Calculated properties

r²SCAN predicts that CaY₂Al₉ [R3̄m, #166] has an energy above hull (E_hull) of 39 meV per atom, a cohesive energy of 3.92 eV/atom, a N(EF) of 0.37 per eV per atom, a bare electronic specific heat coefficient γ of 10.6 mJ/(mol K²) and a ρ_calc of 3.22 g/cm^3. r2SCAN+U+rVV10 predicts that CsCa₃Cu₄Cl₁₂ [R32, #155] has an energy above hull (E_hull) of 100 meV per atom, a N(EF) of 0.66 per eV per atom, a bare electronic specific heat coefficient γ of 31.2 mJ/(mol K²) and a ρ_calc of 2.72 g/cm^3. r²SCAN predicts that elemental silver (Ag) has an energy above hull (E_hull) of 0.0 meV per atom, a cohesive energy of 2.87 eV/atom, a N(EF) of 0.26 per eV per atom, a bare electronic specific heat coefficient γ of 0.61 mJ/(mol K²) and a ρ_calc of 10.36 g/cm^3. Measurements on it find a cohesive energy of 69.12 kcal/mol, or 2.997 eV per atom (enthalpy of atomisation at 298 K), a Sommerfeld coefficient of 0.646 mJ/(mol K²) (low-temperature specific heat) and a density of 10.5 g/cm³ (pure). PBEsol+DMFT gives V₂PtSi₂ [Immm, #71] a Sommerfeld coefficient of 11.235 mJ/(mol K²). r²SCAN predicts that FePd5P [P4/mmm] has an energy above hull (E_hull) of 0.0 meV per atom, a cohesive energy of 4.46 eV/atom, a N(EF) of 0.26 per eV per atom, a bare electronic specific heat coefficient γ of 4.27 mJ/(mol K²) and a ρ_calc of 10.01 g/cm^3. r2SCAN+rVV10 gives a-Ge₂₀Te₃₀Se₂₅S₂₅ (at.%) (remark: a learned potential made the glass) a vibrational entropy at 300 K of 4.88 k_B per atom and a zero-point energy (ZPE) of 29.6 meV per atom. PBEsol+DMFT predicts that Hf₂ZrRh [P4/mmm, #123] has a Sommerfeld coefficient of 9.200 mJ/(mol K²). r²SCAN predicts that Ni6AlSi [P4/mmm] has an energy above hull (E_hull) of 0.0 meV per atom, a cohesive energy of 4.95 eV/atom, a N(EF) of 0.66 per eV per atom, a bare electronic specific heat coefficient γ of 12.40 mJ/(mol K²) and a ρ_calc of 7.92 g/cm^3. r²SCAN predicts that ZnCo4Se8 [F-43m] has an energy above hull (E_hull) of 49 meV per atom, a cohesive energy of 3.49 eV/atom, a N(EF) of 0.69 per eV per atom, a bare electronic specific heat coefficient γ of 21.2 mJ/(mol K²) and a ρ_calc of 6.22 g/cm^3. PBEsol+DMFT gives Gd2CuO4 [I4/mmm] (-1.6% uniaxial strain along [100]) a Sommerfeld coefficient of 3.465 mJ/(mol K²). r²SCAN predicts that ErCo₂B₂ [I4/mmm, #139] has an energy above hull (E_hull) of 0.0 meV per atom, a N(EF) of 0.30 per eV per atom, a bare electronic specific heat coefficient γ of 3.50 mJ/(mol K²) and a ρ_calc of 8.95 g/cm^3. r2SCAN+U gives WOF₃ [P2₁2₁2₁, #19] a Cv (T = 50 K) of 20.0 J/(mol K), a Cv (T = 100 K) of 48.5 J/(mol K), a Cv (T = 200 K) of 82.0 J/(mol K), a Cv (T = 298 K) of 98.5 J/(mol K), a Cv (T = 600 K) of 116.0 J/(mol K) and a Cv (T = 1000 K) of 121.5 J/(mol K). PBEsol+DMFT predicts that Ta4NiPt3Si4 [P-43m] has a Sommerfeld coefficient of 23.03 mJ/(mol K²). PBEsol+DMFT gives TiSiTe [P4/nmm] a Sommerfeld coefficient of 0.996 mJ/(mol K²). r²SCAN gives Au4Zn5 [C2/m] an energy above hull (E_hull) of 27 meV per atom, a cohesive energy of 2.53 eV/atom, a N(EF) of 0.25 per eV per atom, a bare electronic specific heat coefficient γ of 5.22 mJ/(mol K²), a ρ_calc of 13.24 g/cm^3 and a ΔEf with SOC of -0.205 eV/atom. PBEsol+DMFT gives the WMn₂Si(110) surface [Fm3̄m, #225] (4.1 Å film) a Sommerfeld coefficient of 35.508 mJ/(mol K²). r²SCAN gives La3Y [C2/m] an energy above hull (E_hull) of 19 meV per atom, a cohesive energy of 3.96 eV/atom, a N(EF) of 1.31 per eV per atom, a bare electronic specific heat coefficient γ of 12.40 mJ/(mol K²) and a ρ_calc of 5.76 g/cm^3. r2SCAN, quasi-harmonic to first order, at constant pressure, with the electrons' part, if any predicts that Cr₄GaAlC₂ [P6̄m2, #187] has a CP (r²SCAN, T = 300 K) of 164.0 J/(mol K). PBEsol+DMFT predicts that the Ti₃C(100) surface [Immm, #71] (9.1 Å film) has a Sommerfeld coefficient of 8.664 mJ/(mol K²). r²SCAN gives BaPdAgIn [R3m] an energy above hull (E_hull) of 40 meV per atom, a cohesive energy of 3.36 eV/atom, a N(EF) of 0.52 per eV per atom, a bare electronic specific heat coefficient γ of 4.92 mJ/(mol K²) and a ρ_calc of 7.07 g/cm^3. PBEsol+DMFT gives RuPt [P4/mmm, #123] a Sommerfeld coefficient of 7.600 mJ/(mol K²). r2SCAN+rVV10 predicts that scandium thiophosphate (ScPS₄) [P1̄, #2] has a Cv (T = 50 K) of 25.8 J/(mol K), a Cv (T = 100 K) of 64.8 J/(mol K), a Cv (T = 200 K) of 108.6 J/(mol K), a Cv (T = 298 K) of 126.6 J/(mol K), a Cv (T = 600 K) of 142.8 J/(mol K) and a Cv (T = 1000 K) of 147.0 J/(mol K). PBEsol+DMFT at 600 K with a fixed double counting predicts that Nb₃Cr₃C [Fd3̄m, #227] has a magnetic-ion contribution to the states at the poorer edge of the DMFT gap (0 if there is no gap or a wide band sets it) of 0.00 % and an electronic heat capacity coefficient by DMFT of 4.62 mJ/(mol K²). PBEsol predicts that lanthanum niobate (LaNbO₄) [P2/c, #13] has a lowest zone-center optical phonon frequency (negative if imaginary) of 111.8 cm^-1, an average linear thermal expansion coefficient at 300 K of 7.247 10⁻⁶/K, a macroscopic Grüneisen parameter at 300 K of 1.299, a heat capacity at constant pressure (300 K) of 118.08 J/(mol K) and an entropy S at T = 298.15 K of 121.80 J/(mol K). Experiment gives LaNbO4 (C2/c) a linear thermal expansion coefficient of 16 10⁻⁶/K (polycrystal, 100% dense, 323 to 773 K, dilatometry). r²SCAN gives LaRh6Ga12 [R-3m] an energy above hull (E_hull) of 66 meV per atom, a cohesive energy of 4.33 eV/atom, a N(EF) of 0.26 per eV per atom, a bare electronic specific heat coefficient γ of 11.8 mJ/(mol K²) and a ρ_calc of 8.36 g/cm^3. r²SCAN gives ZnAsF₅ [C2/c, #15] a 50 K vibrational entropy of 21.7 J/(mol K), a 100 K vibrational entropy of 62.3 J/(mol K), a 200 K vibrational entropy of 135.8 J/(mol K), a 298 K vibrational entropy of 191.8 J/(mol K), a 600 K vibrational entropy of 303.1 J/(mol K) and a 1000 K vibrational entropy of 389.9 J/(mol K). r2SCAN+rVV10 predicts that a-B₃₇H₂₅Si₃₈ (2.259 g/cm3) (remark: a learned potential made the glass) has a vibrational entropy at 300 K of 1.37 k_B per atom and a zero-point energy (ZPE) of 133 meV per atom. r²SCAN gives LuRu₄B₄ [I4₁/acd, #142] an energy above hull (E_hull) of 0.0 meV per atom, a cohesive energy of 6.55 eV/atom, a N(EF) of 0.78 per eV per atom, a bare electronic specific heat coefficient γ of 16.47 mJ/(mol K²) and a ρ_calc of 10.08 g/cm^3. As measured, LuRu4B4 (I41/acd) has a density of 10.03 g/cm³ (measured density). r²SCAN predicts that La₆Co₂Cu [Immm, #71] has an energy above hull (E_hull) of 52 meV per atom, a cohesive energy of 4.13 eV/atom, a N(EF) of 0.79 per eV per atom, a bare electronic specific heat coefficient γ of 16.74 mJ/(mol K²) and a ρ_calc of 6.82 g/cm^3. r²SCAN predicts that MgPdIn₂ [Cmcm, #63] has an energy above hull (E_hull) of 0.0 meV per atom, a cohesive energy of 3.09 eV/atom, a N(EF) of 0.29 per eV per atom, a bare electronic specific heat coefficient γ of 2.76 mJ/(mol K²) and a ρ_calc of 7.37 g/cm^3. r²SCAN predicts that LaCu3O4 [Pm-3n] has a Cv (T = 50 K) of 32.0 J/(mol K), a Cv (T = 100 K) of 84.8 J/(mol K), a Cv (T = 200 K) of 147.2 J/(mol K), a Cv (T = 298 K) of 172.0 J/(mol K), a Cv (T = 600 K) of 192.0 J/(mol K) and a Cv (T = 1000 K) of 196.8 J/(mol K). r2SCAN, quasi-harmonic to first order, at constant pressure, with the electrons' part, if any predicts that Al₂ZrO₅ [Pmmn, #59] has a CP (r²SCAN, T = 300 K) of 136.8 J/(mol K).